DFT results

1. Cd2KRbS4Sr (Cm): LDA (remark: doubtful: it includes the strain energy of another functional's geometry) formation energy -1.24 eV per atom
2. indium antimonide (InSb) (P-6m2): rev-vdW-DF2 formation energy 0.11 eV per atom [experimental value: InSb (cubic, F-43m): formation enthalpy = -30.5 kJ/mol (298 K)]
3. alpha-vanadium pentoxide (Pmmn): LDA formation energy -2.55 eV per atom [experimental value: formation enthalpy = -373 kcal/mol (298 K)]
4. Al2La3 (Immm): HSE06 formation energy -0.40 eV per atom
5. InGa2PAs2 (Cm): PET-OMat-S (machine-learned potential) formation energy -0.30 eV per atom
6. Ti4MoCo (Cmmm): r2SCAN formation energy -0.12 eV per atom
7. F2PS4Tl5 (Amm2): r2SCAN+rVV10 formation energy -0.91 eV per atom
8. BaIr2Pd (R3m): r2SCAN formation energy -0.22 eV per atom
9. Ni4SiTb (Cmmm): r2SCAN formation energy -0.60 eV per atom
10. HfTaBi (P4/nmm): r2SCAN formation energy -0.09 eV per atom
11. Cu2RhSc (P4/mmm): LDA formation energy -0.47 eV per atom
12. antifluorite Li2S (Fm-3m): r2SCAN formation energy -1.51 eV per atom [experimental value: formation enthalpy = -441.4 kJ/mol (298 K)]
13. LaMnGe3 (P63/mmc): r2SCAN formation energy -0.51 eV per atom
14. AsK2LiO4 (C2/m): r2SCAN formation energy -1.96 eV per atom
15. TlV5 (Cmmm): PET-MAD-S 1.6 (machine-learned potential) formation energy 0.17 eV per atom
16. C10H16N2O9S3 (P-1): r2SCAN+rVV10 formation energy -0.48 eV per atom
17. LaO6RuSc (P312): r2SCAN formation energy -2.51 eV per atom
18. AsBSi2 (I-42d): r2SCAN formation energy -0.09 eV per atom
19. CuMoRuW (Pmm2): PBEsol formation energy 0.16 eV per atom
20. AuBaGa2Zn (Imm2): PBEsol formation energy -0.49 eV per atom
21. Mg2O8Ti3 (P63mc): r2SCAN+rVV10 formation energy -3.26 eV per atom
22. Al2MgSe4 (Pnma): r2SCAN formation energy -1.15 eV per atom
23. Hf2TaAl (P4/mmm): r2SCAN formation energy -0.17 eV per atom
24. perovskite BaZrS3 (Pnma): r2SCAN+D4 formation energy -2.16 eV per atom